{"compound": "Ba2BiInS5", "space_group": "Cmc21", "method": "r2SCAN+rVV10", "calculated least direct gap [eV]": 2.22, "calculated band gap with spin-orbit coupling [eV]": 1.69, "experiment": "band gap = 1.55 eV (UV-vis-NIR optical absorption)"}
{"compound": "C22H24N2NiO8", "space_group": "P-1", "method": "r2SCAN+rVV10", "electrons per atom (filled shells, C 2p)": 2.7, "band centre from the valence band top (filled shells, C 2p) [eV]": -5.21, "electrons per atom (filled shells, O 2p)": 4.9, "band centre from the valence band top (filled shells, O 2p) [eV]": -4.15}
{"compound": "HgPdP2O7", "space_group": "C2/c", "method": "DFT-r2SCAN", "rms displacement at 298 K (P, a) [Å]": 0.093, "rms displacement at 298 K (P, b) [Å]": 0.105, "rms displacement at 298 K (P, c) [Å]": 0.091, "rms displacement at 298 K (O, a) [Å]": 0.111, "rms displacement at 298 K (O, b) [Å]": 0.150, "rms displacement at 298 K (O, c) [Å]": 0.131}
{"compound": "NaCu3TiSe4", "space_group": "P-43m", "method": "DFT-HSE06", "volume [Å³ per atom]": 22.9}